{"compound": "Sc3Sn", "space_group": "Pm-3m", "method": "r2SCAN meta-GGA", "imaginary part of the dielectric constant due to interband transitions at 0.5 eV": 52, "imaginary part of the dielectric constant due to interband transitions at 0.75 eV": 36, "imaginary part of the dielectric constant due to interband transitions at 1 eV": 23, "imaginary part of the dielectric constant due to interband transitions at 1.25 eV": 17, "imaginary part of the dielectric constant due to interband transitions at 1.5 eV": 12, "imaginary part of the dielectric constant due to interband transitions at 2 eV": 15}
{"compound": "CrSiTe4", "space_group": "C2/m", "method": "r2SCAN+rVV10", "Cr-site Vzz [×10²¹ V/m²]": -1.97, "EFG asymmetry parameter η at the Cr site": 0.76, "magnitude of e²qQ/h at the Cr site [MHz]": 7.16, "Cr NQR frequency ν_NQR (highest line) [MHz]": 3.91, "Si-site Vzz [×10²¹ V/m²]": -0.75, "EFG asymmetry parameter η at the Si site": 0.75}
{"compound": "La6CuZn5", "space_group": "Immm", "method": "r2SCAN meta-GGA", "L*": 83, "redness (a*)": -4, "CIELAB b*": -1, "CIELAB chroma C*": 4}
{"compound": "Ba2B10O17", "space_group": "P-1", "system": "on the r2SCAN structure", "method": "PBE0", "remark": "it relaxed far from the starting structure", "theoretical electronic band gap [eV]": 8.39}
{"compound": "CdSe0.1875Te0.8125/Hg0.5Cd0.5Te heterojunction, (001) orientation, at the in-plane lattice constant of CdTe", "method": "HSE06 + spin-orbit coupling", "conduction band offset ΔEc (positive if lower in the first layer) [eV]": -0.418, "valence band offset ΔEv (positive if lower in the second layer) [eV]": -0.285, "theoretical energy gap of the first layer [eV]": 1.128, "theoretical energy gap of the second layer [eV]": 0.425}
{"compound": "ullmannite (nickel antimony sulfide)", "method": "r2SCAN meta-GGA", "imaginary part of the dielectric constant due to interband transitions at 0.5 eV": 80, "imaginary part of the dielectric constant due to interband transitions at 0.75 eV": 24, "imaginary part of the dielectric constant due to interband transitions at 1 eV": 17, "imaginary part of the dielectric constant due to interband transitions at 1.25 eV": 27, "imaginary part of the dielectric constant due to interband transitions at 1.5 eV": 21, "imaginary part of the dielectric constant due to interband transitions at 2 eV": 16}
{"compound": "Cu5IrCl12", "space_group": "C2/m", "method": "r2SCAN+U+rVV10", "density of states at the Fermi energy including spin-orbit interaction [per eV per atom]": 0.28}
{"compound": "CsBaB3O6", "space_group": "P321", "method": "r2SCAN meta-GGA", "average volume of cesium atoms by Bader partitioning [Å3]": 35.8, "average volume of barium atoms by Bader partitioning [Å3]": 23.8, "average volume of boron atoms by Bader partitioning [Å3]": 1.7, "average volume of oxygen atoms by Bader partitioning [Å3]": 17.2}
{"compound": "WAl5", "space_group": "P6322", "system": "CB electrons", "method": "r2SCAN + spin-orbit coupling", "remark": "The undoped crystal's own electrons and holes change the coefficient by 10 μV/K or more up to 10²¹ per cm³ at 300 K, up to 10²¹ at 600 K and up to 10²¹ at 900 K, and the second set's often at heavier doping and lower temperature too. Those values hang on the overlap, and on giving electrons and holes the same relaxation time. HSE06 gives these bands no gap", "thermopower at 600 K for a doping level of 1e+18 cm⁻³ [μV K⁻¹]": -3, "thermopower at 600 K for a doping level of 1e+19 cm⁻³ [μV K⁻¹]": -3, "thermopower at 600 K for a doping level of 1e+20 cm⁻³ [μV K⁻¹]": -3, "thermopower at 600 K for a doping level of 1e+21 cm⁻³ [μV K⁻¹]": -3}
{"compound": "In2Ga3Al3As8", "space_group": "P3m1", "system": "P3m1 order with 20% unlike pairs", "method": "HSE06 hybrid DFT", "average volume per atom [Å^3/atom]": 24.2}
{"compound": "TiSi2-type RuAl2", "system": "+1.5% uniaxial strain along [010]", "method": "DFT-LDA", "E(ε) − E(0) [meV atom⁻¹]": 2.853, "stress along the uniaxial loading direction (positive for tension) [GPa]": 4.471}
{"compound": "Ba4MgIn", "space_group": "P4/mmm", "method": "r2SCAN meta-GGA", "mean density of states in a window of roughly ±0.4 eV centred on EF [states/eV per atom]": 0.946}
{"compound": "La2IrPd3Sb4", "space_group": "P-4m2", "method": "r2SCAN meta-GGA", "La-site Vzz [×10²¹ V/m²]": -1.50, "EFG asymmetry parameter η at the La site": 0.39, "magnitude of e²qQ/h at the La site [MHz]": 7.45, "La NQR frequency ν_NQR (highest line) [MHz]": 1.57}
{"compound": "CrHfNSe2", "space_group": "P-1", "method": "r2SCAN+rVV10", "heat of formation [eV per atom]": -1.37}
{"compound": "Ni2IrGa", "space_group": "F-43m", "method": "r2SCAN meta-GGA", "theoretical electronic band gap [eV]": 0.00}
{"compound": "MgZn2S3", "space_group": "Cmc21", "method": "HSE06 hybrid DFT", "theoretical electronic band gap [eV]": 3.83}
{"compound": "Be2Si2Sb3P", "space_group": "C2", "method": "PBEsol, with HSE06's band energies", "hole mobility along the highest-mobility axis (full matrix elements) [cm²/(V s)]": 2600, "thermopower magnitude at a hole density of 10¹⁸ cm⁻³ from the same model [μV K⁻¹]": 300, "hole density-of-states effective mass (HSE06 bands) [m_0]": 0.32, "electron mobility weighted by the density-of-states effective mass to the power 3/2 [cm²/(V s)]": 200, "p-type weighted mobility μp(md*/m0)^(3/2) [cm²/(V s)]": 290, "ambipolar carrier mobility [cm²/(V s)]": 964}
{"compound": "YScZr2", "space_group": "Amm2", "method": "r2SCAN meta-GGA", "Y-4d N(EF) per eV per Y atom": 0.74, "Sc-3d N(EF) per eV per Sc atom": 0.83, "Zr-4d N(EF) per eV per Zr atom": 0.83}
{"compound": "ZnS (zinc sulfide)", "space_group": "P3m1", "measured": "ZnS (16-layer polytype, P63mc): volume 19.78 Å³/atom (diffraction)", "method": "MACE-MPA-0 (machine-learned potential)", "average volume per atom [Å^3/atom]": 20.2}
{"compound": "HfNb3Zn", "space_group": "P4mm", "method": "r2SCAN meta-GGA", "average volume per atom [Å^3/atom]": 18.0}
{"compound": "(1 1 0)-oriented Sc4FeAl3 surface", "space_group": "P4/mmm", "system": "11.3 Å film", "method": "SevenNet-0 (machine-learned potential)", "γ_surf [J/m2]": 1.24}
{"compound": "C10H24P2O4", "space_group": "C2/m", "system": "+2% uniaxial strain along [001]", "method": "TM", "theoretical electronic band gap [eV]": 3.39}
{"compound": "V2Co3Al", "space_group": "Cmmm", "method": "r2SCAN meta-GGA", "vanadium site moment [μ_B]": 0.33, "aluminum site moment [μ_B]": -0.04}
{"compound": "Ca2Co2Ni15", "space_group": "R-3m", "method": "r2SCAN meta-GGA", "average net Bader charge per Ca atom [e]": 1.37, "average net Bader charge per Co atom [e]": 0.20, "average net Bader charge per Ni atom [e]": -0.21}
{"compound": "LuAl3C3", "space_group": "P63/mmc", "system": "CB electrons", "method": "r2SCAN + spin-orbit coupling", "remark": "The undoped crystal's own electrons and holes change the coefficient by 10 μV/K or more up to 10¹⁹ per cm³ at 600 K and up to 10¹⁹ at 900 K, and the second set's often at heavier doping and lower temperature too. Those values hang on the gap, and on giving electrons and holes the same relaxation time. r2SCAN usually makes a gap too narrow. HSE06 gives these bands a gap of 0.70 eV", "thermopower at 300 K for a doping level of 1e+18 cm⁻³ [μV K⁻¹]": -467, "thermopower at 300 K for a doping level of 1e+19 cm⁻³ [μV K⁻¹]": -277, "thermopower at 300 K for a doping level of 1e+20 cm⁻³ [μV K⁻¹]": -109, "thermopower at 300 K for a doping level of 1e+21 cm⁻³ [μV K⁻¹]": -32}
{"compound": "InGaN2", "space_group": "I-42d", "method": "r2SCAN meta-GGA", "electron Fröhlich parameter αe": 0.241, "stabilisation energy of the electron polaron [meV]": 19, "m*_pol (electron) [m_0]": 0.096, "hole Fröhlich parameter αh": 0.850, "binding energy of the hole polaron [meV]": 68}
{"compound": "PbTe3", "space_group": "Im-3m", "method": "r2SCAN+rVV10", "ħω_p [eV]": 7.31, "rms band velocity at the Fermi level [×10⁵ m/s]": 14.9, "interconnect figure of merit ρλ [×10⁻¹⁶ Ω m²]": 13.9}
{"compound": "alpha-alumina", "space_group": "R-3c", "system": "(Ga_{Al} + Mg_{Al}) complex", "method": "HSE06 hybrid DFT", "complex binding energy (positive means attraction) for Ga_{Al}^{+1} + Mg_{Al}^{+1} ⇌ (Ga_{Al}–Mg_{Al})^{+2} [eV]": 0.05, "complex binding energy (positive means attraction) for Ga_{Al}^{0} + Mg_{Al}^{+1} ⇌ (Ga_{Al}–Mg_{Al})^{+1} [eV]": 0.03, "complex binding energy (positive means attraction) for Ga_{Al}^{0} + Mg_{Al}^{0} ⇌ (Ga_{Al}–Mg_{Al})^{0} [eV]": 0.03, "complex binding energy (positive means attraction) for Ga_{Al}^{0} + Mg_{Al}^{-1} ⇌ (Ga_{Al}–Mg_{Al})^{-1} [eV]": 0.01}
{"compound": "beta-B2O3", "space_group": "Cmc21", "method": "r2SCAN meta-GGA", "electron Fröhlich parameter αe": 1.39, "stabilisation energy of the electron polaron [meV]": 220, "m*_pol (electron) [m_0]": 0.82, "hole Fröhlich parameter αh": 3.64, "averaged LO-phonon energy ELO [meV]": 154}
{"compound": "MgTa2Pt9", "space_group": "P4/mmm", "method": "r2SCAN meta-GGA", "Re(ε) at 633 nm": 19, "imaginary dielectric function ε2(633 nm)": 34}
{"compound": "TlTi2F7", "space_group": "Cmmm", "method": "r2SCAN+U", "largest local spin moment inside an integration sphere [μ_B]": 0.73}
{"compound": "Sn6PTe3S2", "space_group": "C2/m", "method": "r2SCAN+rVV10", "remark": "metallic, and in good metals electrons carry most of the heat", "B/G ratio": 2.03, "P-wave velocity VP [km s⁻¹]": 3.82, "S-wave velocity VS [km s⁻¹]": 2.09, "mean sound velocity vm [km s⁻¹]": 2.33, "θD [K]": 231, "minimum lattice contribution to the thermal conductivity [W/mK]": 0.49}